Simulation summary

When GaAl2P3 [Imm2] (at 2 GPa) is calculated with PET-OMAD-S (machine-learned potential), the directionally averaged lattice thermal conductivity κ$_L$ at 300 K is 37.30 W m⁻¹ K⁻¹ and the mean phonon thermal conductivity κ$_{ph}$ at 300 K, excluding phonon-isotope scattering is 38.05 W m⁻¹ K⁻¹. When intermetallic YAuZn$_2$ [Cmcm] is calculated with r²SCAN, the width of the energy range where the principal components of Re ε differ in sign is 0.00 eV and the interband ε$_2$ averaged over 800–2500 nm is 33. When Br2 Fe2 O5 Sr3 [I4/mmm] is calculated with r2SCAN+U+rVV10, the calculated E$_g$ (monolayer) is 2.65 eV and the calculated monolayer direct band gap is 2.67 eV. We ran r2SCAN+rVV10 on R-3m MgB9N(0001) on Fd-3m Ge(100) and found that its work of separation (WoS) is 1.94 J/m², its closest atomic contact across the interface is 2.01 Å and its interfacial dipole is -0.15 eV. We ran r²SCAN on silver gold fluoride (AgAuF$_2$) [R-3m] (remark: has imaginary modes; may be too low, without LO-TO splitting) and found that its ω$_{max}$ is 502 cm^-1. We ran r2SCAN + SOC on p-type transport in olivine-type Mg$_2$SiS$_4$ [Pnma] and found that its thermopower S with 1e+18 carriers/cm³ at 900 K is 706 μV K⁻¹, its thermopower S with 1e+19 carriers/cm³ at 900 K is 508 μV K⁻¹, its thermopower S with 1e+20 carriers/cm³ at 900 K is 315 μV K⁻¹ and its thermopower S with 1e+21 carriers/cm³ at 900 K is 157 μV K⁻¹. We ran Boltzmann equation in r2SCAN on BeGaAlTe4 [I-4] and found that its coherence fraction κ$_C$/(κ$_P$ + κ$_C$) at 300 K from r2SCAN BTE calculations is 0.41 %, its κ$_{ph}$ anisotropy ratio (max/min, 300 K, r2SCAN-BTE) is 1.06, its lowest directional κ$_L$ at 300 K (r2SCAN, phonon BTE) is 8.27 W m⁻¹ K⁻¹, its r2SCAN Boltzmann-equation mean phonon linewidth relative to frequency at 300 K is 0.64 % and its average lattice thermal conductivity at 300 K (r2SCAN) is 8.42 W m⁻¹ K⁻¹. When Bi2 Rb3 Sb1 Te6 [C2/m] is calculated with r2SCAN shifted to the HSE06 gap + SOC, the calculated absorption onset energy minus bandgap is 0.23 eV, the direct absorption edge (α = 10 μm⁻¹) is 1.39 eV, the α at 589 nm (direct transitions only) is 29 per μm and the ideal solar cell efficiency η (thickness L = 0.5 μm, direct absorption) is 23.6 %. When cesium potassium manganese iodide (CsKMnI$_4$) [P2$_1$/m] is calculated with r2SCAN+U+rVV10, the splitting between the top valence band and the next same-spin band is 0.01 eV. In experiments on Sr2WO5 (Pna21), the band gap is 4.0 eV (powder, UV-vis diffuse reflectance). When strontium tungsten oxide (Sr$_2$WO$_5$) [C2/c] is calculated with DSH, the calculated E$_{gap}$ is 5.10 eV. We ran r2SCAN+rVV10 on cesium neptunium plutonium selenide (Cs$_3$NpPu$_2$Se$_6$) [C2/m] and found that its nearest-neighbour Pu–Se distance is 2.94 Å, its nearest-neighbour Np–Se distance is 2.96 Å and its nearest-neighbour Cs–Se distance is 3.58 Å. We ran r2SCAN+rVV10 on a neutral C vacancy in C2H6ClCuN7 [P21/c] (site 4e at 0.43 0.18 0.5, C-rich) and found that its formation energy E$_f$ is -0.27 eV. We ran r²SCAN on Ag2 As1 N4 P1 [I-4] and found that its highest Gamma-point phonon wavenumber of the calculated cell is 981.4 cm^-1 and its ΔE$_{mix}$ vs. I-42d AgPN$_2$ and I-42d AgAsN$_2$ is 4.759 meV per atom. We ran r²SCAN on Ca2AlO3F [P4/nmm] and found that its occupation n_3p per Al atom is 0.7, its mean energy of the filled aluminum 3p states measured from the valence band edge is -4.31 eV, its occupation n_2p per O atom is 5.3, its mean energy of the filled oxygen 2p states measured from the valence band edge is -2.59 eV, its occupation n_2p per F atom is 5.8 and its mean energy of the filled fluorine 2p states measured from the valence band edge is -4.85 eV. When gallium niobate [C2/m] (+1.5% strain along the [100] axis, no transverse cell relaxation) is calculated with GGA-PBEsol, the calculated E$_{gap}$ is 3.56 eV. We ran r²SCAN on In1 Mg2 O6 Sb1 [R3] and found that its specific isochoric heat capacity c$_v$ at T = 298 K is 0.486 kJ/(kg K). When intermetallic Sc$_2$MgIn$_2$ [P4/mbm] is calculated with r²SCAN, the electric field gradient V$_{zz}$ at Sc is 2.31 ×10²¹ V/m², the (V$_{xx}$ − V$_{yy}$)/V$_{zz}$ at the Sc site is 0.83, the size of the Sc NMR quadrupolar coupling C$_Q$ is 12.3 MHz, the maximum scandium nuclear quadrupole resonance (NQR) frequency is 2.44 MHz, the electric field gradient V$_{zz}$ at Mg is 0.80 ×10²¹ V/m² and the (V$_{xx}$ − V$_{yy}$)/V$_{zz}$ at the Mg site is 0.00. We ran r2SCAN+U and HSE06 on manganese vanadium oxide (Mn$_2$V$_3$O$_8$) [C2/m] and found that its static dielectric constant ε$_0$ is 26.6. We ran r²SCAN on intermetallic MgZr$_3$Mn$_2$ [P4/mmm] and found that its CIE 1976 lightness is 79, its CIELAB a* is 2, its yellowness (b*) is 2 and its CIELAB chroma is 3. We ran r²SCAN on molybdenum copper telluride (MoCu$_3$Te$_4$) [P-43m] and found that its formation energy per atom is -0.12 eV per atom. When the (01-12) surface of CdSnAsP [R3m] (ending in AsP over Sn) is calculated with r2SCAN+rVV10, the workfunction is 5.85 eV. We ran r2SCAN with HSE06 band edges on O vacancy in BaSiO3 [R-3m] (site 18h at 0.14 0.86 0.56) (remark: further charges may be stable) and found that its ZPL position for hole capture by a center of charge +1 is 3.66 eV, its reorganisation energy λ for hole capture by a centre of charge +1 is 1.63 eV, its mean energy of the phonons coupled to hole capture by a centre of charge +1 is 70 meV, its lower bound on the electron–phonon coupling strength (Huang–Rhys S) for hole capture at defect charge +1 is 23.3, its classical hole capture barrier (q = +1) is 0.63 eV and its PL band maximum ħω_max for radiative capture of a VBM hole in charge state +1 is 2.03 eV. We ran GGA-PBEsol on intermetallic MgScPt [I4mm] and found that its softest optical mode frequency at q = 0 (negative if unstable) is 146.4 cm^-1. We ran HSE06+BSE on ZnCN2 [I-42d] (at 6 GPa) and found that its binding energy of the first direct exciton is 0.738 eV, its energy of the first bright exciton is 4.621 eV and its refractive index at 589 nm including excitonic effects is 2.008.